crystal, symmetry, expt., theory, result
uranium monobismuthide, R3̄m, -, r2SCAN+rVV10, μ_0M_s 0.52 T; degree of spin polarisation at the Fermi energy 25 %
B2 iron rhodium, -, "saturation moment per atom = 1.85 μB (CsCl-type, polycrystal, 52.0 at.% Rh; high-temperature ferromagnetic phase, extrapolated to 0 K, magnetization)", r²SCAN, μ_0M_s 1.91 T; degree of spin polarisation at the Fermi energy -83 %
CrFeRh₄Ga₂, P4/mmm, -, r²SCAN, μ_0M_s 0.87 T; degree of spin polarisation at the Fermi energy 91 %
quaternary Heusler MnCoRhSn, F-43m, "saturation moment per atom = 1.208 μB (5 K, SQUID magnetometry)", r²SCAN, μ_0M_s 1.04 T; degree of spin polarisation at the Fermi energy 43 %
YMn₂B₂, C2/c, -, r²SCAN, μ_0M_s 0.91 T; degree of spin polarisation at the Fermi energy -21 %
Ca₃PuTi₄O₁₂, Pm, -, r2SCAN+U, μ_0M_s 0.31 T; degree of spin polarisation at the Fermi energy 98 %
Gd3GaN, Pm-3m, -, r²SCAN, μ_0M_s 2.30 T; degree of spin polarisation at the Fermi energy 43 %
ZrCr2, Cmcm, -, r²SCAN, μ_0M_s 0.033 T; degree of spin polarisation at the Fermi energy -5 %
Sr4GeSb, C2/c, -, r²SCAN, μ_0M_s 0.015 T; degree of spin polarisation at the Fermi energy -64 %
La₂Zn₃Si, Fmmm, -, r²SCAN, μ_0M_s 0.067 T; degree of spin polarisation at the Fermi energy 32 %
Sr₅MnFe₄O₁₀, Fmmm, -, r2SCAN+U, μ_0M_s 0.17 T
Rb3Tl3PuBr8, R-3m, -, r2SCAN+U, μ_0M_s 0.11 T